Simulation summary

Formula & Symmetry & System & experiment & Functional & Remark & Result \\
\hline
PtAlRhO6 & P-31c & - & - & r2SCAN & - & average Bader volume of Pt 11.8 Å³; average Bader volume of Al 3.1 Å³; average Bader volume of Rh 10.7 Å³; average Bader volume of O 10.5 Å³ \\
Te2SO7 & Pmn21 & (010) surface, ending in half a plane of O over S, 2 O, half a plane of O and 2 Te, from the bulk band edges & - & HSE06 & - & surface electron affinity 4.3 eV \\
orthorhombic AlGaZnHf & Pmmm, #47 & - & - & r2SCAN & - & calculated E$_g$^SOC 0.00 eV \\
monoclinic V$_2$Ni$_2$AgNaO$_8$ & P2$_1$/m, #11 & - & - & HSE06 & - & calculated band gap 3.7 eV \\
CsLiPuBr5 & C2/c & - & - & r2SCAN+U & - & magnitude of e²qQ/h at the Li site 0.025 MHz; highest ν$_{NQR}$(Li) 0.013 MHz \\
monoclinic PuAuCsTe$_3$ & P2$_1$/m, #11 & - & - & r2SCAN+rVV10 & - & conduction-band effective mass 5.20 mₑ \\
orthorhombic CrV$_2$Nb$_3$ & Cmmm, #65 & ε$_{biax}$ = +2.4% in the (001) plane & - & PET-MAD-S 1.6 (machine-learned potential) & - & lowest q = 0 optical phonon frequency ν$_{opt}$ (minus sign if imaginary) 119.7 cm⁻¹ \\
orthorhombic RuBaOF$_4$ & Pbcm, #57 & - & - & r2SCAN & - & B$_0$ 61 GPa \\
monoclinic FeSn$_2$B$_2$O$_6$ & C2/m, #12 & - & - & r2SCAN+U+rVV10 & - & heat of formation -1.9 eV/atom \\
monoclinic CrSc$_2$C$_2$ & C2/m, #12 & - & - & r2SCAN & - & plasma frequency ω$_p$ 1.70 eV; RMS Fermi velocity 2.01 ×10⁵ m/s; bulk resistivity × electron mean free path 37.7 ×10⁻¹⁶ Ω m²; min. plasma freq. 1.45 eV; maximum plasma frequency 1.83 eV; ρλ product along the best axis 33.0 ×10⁻¹⁶ Ω m² \\
YNi4B & P6/mmm & - & YNi4B (phase not stated): Debye temperature = 458 K (calorimetric, low-temperature value, T < 12 K) & r2SCAN & metallic, and in good metals electrons carry most of the heat & κ$_{el}$ at 300 K from the Wiedemann–Franz relation 40 W/(m·K); B/G 2.09; longitudinal sound velocity 6.12 km/s; transverse wave speed c$_T$ 3.31 km/s; average elastic wave velocity v$_m$ 3.69 km/s; Debye temperature T$_D$ 478 K; minimal lattice thermal conductivity (k$_{min}$) 1.3 W/(m·K) \\
cubic SrBa$_2$SO$_6$ & Fm$\bar{3}$m, #225 & at 4.5 gigapascals & - & sX-LDA & - & calculated band gap 5.7 eV \\
tetragonal ordered Ba$_{0.25}$Ca$_{0.75}$Se & P4/mmm, #123 & at 2 gigapascals & - & PBEsol & - & static k value 15 \\
trigonal FeRaTeO$_6$ & P312, #149 & - & - & r2SCAN+U & - & mean atomic volume 16 A^3/atom \\
amorphous Ga–Zr–O (32.1 at.% Ga, 6.6 at.% Zr and 61.3 at.% O) & - & - & - & r2SCAN+rVV10 & a learned potential made the glass; this method failed its lab check; its conductivities tend to be low & thermal conductivity at 600 K from Allen-Feldman theory 1.08 W/(m·K) \\
tetragonal FeRuBi$_2$O$_6$ & P4/mmm, #123 & - & - & mBEEF & - & magnetic moment 0.6 μB per atom \\
Lu$_3$Si$_5$/Si(110) Schottky junction, with Li segregation & - & - & - & r2SCAN & - & interfacial energy γ 0.60 J m⁻² \\
monoclinic Ga$_3$TeSe$_2$ & Cm, #8 & - & - & r2SCAN+D3(BJ) & - & conduction-band effective mass 0.31 mₑ \\
orthorhombic Nb$_5$Ge$_4$ & Pnma, #62 & - & - & PBEsol+DMFT at 600 K with a fixed double counting & - & DMFT magnetic-ion character of the band-edge states (lesser of the two edge values, 0 if there is no gap or a broad band defines it) 0.00 % \\
cubic SnGaCu & F$\bar{4}$3m, #216 & - & - & r2SCAN & - & B$_0$ 78 GPa \\
Hf6Co7Ga16 & Fm-3m & - & - & r2SCAN & - & magnetic moment 0.1 μB per atom \\
orthorhombic Se (selenium) & Cmcm, #63 & - & Se (P3221): smallest direct gap = 1.95 eV (at an unstated temperature) & DSH & - & calculated smallest direct gap 1.929 eV; median of the optical transition energies 3.713 eV \\
Cd4Be3Si3O12Te & P-43n & - & - & r2SCAN & - & elastic tensor component C$_{11}$ 168 GPa; elastic tensor component C$_{12}$ 98.5 GPa; elastic tensor component C$_{44}$ 50.9 GPa \\
tetragonal ZnPd$_2$Ir & I4/mmm, #139 & - & - & LDA & - & density of states N(E) averaged over approximately E$_F$ ± 0.2 eV 1.224 states/eV per atom; average band velocity magnitude at E$_F$ 2.076 10⁵ m/s \\
NaAm(CO3)2 & Pmc21 & - & - & r2SCAN & - & conduction-band effective mass 8.60 mₑ \\
orthorhombic Pd$_2$ZrSi$_2$ & Cmc2$_1$, #36 & - & - & r2SCAN & - & DOS at the Fermi level 0.36 per eV per atom \\
rhombohedral ZnNiSrBa & R3m, #160 & - & - & r2SCAN+rVV10 & - & Im ε$_{inter}$ at ħω = 0.5 eV 81; Im ε$_{inter}$ at ħω = 0.75 eV 36; Im ε$_{inter}$ at ħω = 1 eV 21; Im ε$_{inter}$ at ħω = 1.25 eV 22; Im ε$_{inter}$ at ħω = 1.5 eV 20; Im ε$_{inter}$ at ħω = 2 eV 12 \\
orthorhombic AlAu & Pnma, #62 & - & - & r2SCAN & - & elastic tensor component C$_{11}$ 161 GPa; elastic tensor component C$_{12}$ 112 GPa; elastic tensor component C$_{13}$ 89.6 GPa; elastic tensor component C$_{22}$ 112 GPa; elastic tensor component C$_{23}$ 120 GPa; elastic tensor component C$_{33}$ 185 GPa \\
InGaP$_2$(112) [zincblende (110)]/Bi$_2$Al$_4$O$_9$(100) stack & - & - & - & r2SCAN+rVV10 with HSE06 band edges & - & valence band lineup (InGaP$_2$ measured from Bi$_2$Al$_4$O$_9$) 1.57 eV; conduction band lineup (InGaP$_2$ measured from Bi$_2$Al$_4$O$_9$) -0.505 eV \\
monoclinic Ag$_3$BrF$_3$ & C2/m, #12 & - & - & r2SCAN & - & μ$_{0M}$ 0.056 T; electron spin polarisation at ε$_F$ -42 % \\
rhombohedral PtZnBa$_3$O$_6$ & R$\bar{3}$c, #167 & holes & - & HSE06 with spin–orbit coupling & - & thermoelectric power at 600 K and a carrier density of 1e+18 cm⁻³ 754 μV/K; thermoelectric power at 600 K and a carrier density of 1e+19 cm⁻³ 555 μV/K; thermoelectric power at 600 K and a carrier density of 1e+20 cm⁻³ 356 μV/K; thermoelectric power at 600 K and a carrier density of 1e+21 cm⁻³ 150 μV/K \\
tetragonal RuCa$_2$LiO$_6$ & I4/m, #87 & uniaxial strain ε = +0.8% along [110] & - & PBEsol & - & mean atomic volume 11 A^3/atom \\